At the DFT-HSE06 level, Al1 H3 (R3̄c) shows a computed bandgap of 3.50 eV. As measured, Al1 H3 (R-3c) has an optical gap of 3.72 eV (powder, UV-vis diffuse reflectance absorption edge).
According to PBE0, Al4BAs3Sb2 (R3m) has a computed bandgap of 0.50 eV.
At the DFT-HSE06 level, KTaTeO6 (P-31c) shows a computed bandgap of 4.13 eV.
At the HSE12s+SOC level, Ru1 Ti3 (P4/mmm) shows a computed bandgap of 0.00 eV.
At the r²SCAN+rVV10 level, Ag3BrCl4 (Cc) shows a computed bandgap of 0.08 eV.
According to HLE16, Co3 Cs2 K1 Se6 (C2/m) (+2.4% equibiaxial strain in (100), other strain components zero) has a computed bandgap of 0.63 eV.
According to DFT-HSE06, C₁₃H₁₆N₂O₃Pd (P1̄) has a computed bandgap of 4.13 eV.
According to DFT-PBEsol, Ga2 Ir1 (Fm3̄m) has a computed bandgap of 0.00 eV.
According to DFT-HSE06, Ba2 F7 Y1 (P2₁/c) has a computed bandgap of 9.21 eV.
According to DFT-HSE06, Mo1 Na3 O8 P2 (P3̄m1) has a computed bandgap of 3.56 eV.
According to DFT-HSE06, Mn3 Pd4 (C2/m) (remark: not the ground state) has a computed bandgap of 0.00 eV.
At the DFT-HSE06 level, Ba1 F6 Zr1 (R3̄m) shows a computed bandgap of 8.79 eV.
According to DFT-HSE06, AuSb2P (Pmm2) has a computed bandgap of 0.00 eV.
At the DSH level, ordered In₀.₇₅Al₀.₂₅P₀.₇₅As₀.₂₅ (Amm2) shows a computed bandgap of 1.79 eV.
At the DFT-r2SCAN level, H5 Rb1 (C2/m) shows a computed bandgap of 2.71 eV.
According to DD-r²SCANH with spin-orbit coupling, CuAu-ordered In₀.₅Ga₀.₅P (P4̄m2) has a computed bandgap of 1.89 eV. In the lab, In0.5Ga0.5P (phase not stated) shows a band gap of 1.83 eV (p-type layer in tandem cell).
At the DFT-HSE06 level, CaPdNiP2 (I-4m2) shows a computed bandgap of 0.00 eV.
According to r²SCANh, Ag1 Au1 Cl4 (C2/m) (uniaxial strain ε = +1.5% along [001]) has a computed bandgap of 1.54 eV.
At the r²SCANh level, Cr1 O4 Sr1 (Pnma) shows a computed bandgap of 3.65 eV. Experimentally, Cr1 O4 Sr1 (P21/c) has an optical gap of 2.45 eV (taken as an indirect gap, at an unstated temperature, by optical absorption, on a single crystal).
According to EV93, F6 Mo1 Na1 Tl2 (Fm3̄m) (ε_biax = -1% in the (111) plane) has a computed bandgap of 1.69 eV.
According to DFT-HSE06, Mg2CdZnS4 (I-42m) has a computed bandgap of 3.50 eV.
At the DFT-PBEsol level, antiperovskite Sc3InN (Pm-3m) (-1.2% biaxial strain in the (111) plane) shows a computed bandgap of 0.00 eV.
At the PBE0 level, β-SrCN₂ (R3̄m) (using the r²SCAN-relaxed structure) shows a computed bandgap of 5.12 eV.
At the DD-RSH-CAM with spin-orbit coupling level, Pb4 Sr1 Te5 (I4/m) shows a computed bandgap of 0.93 eV.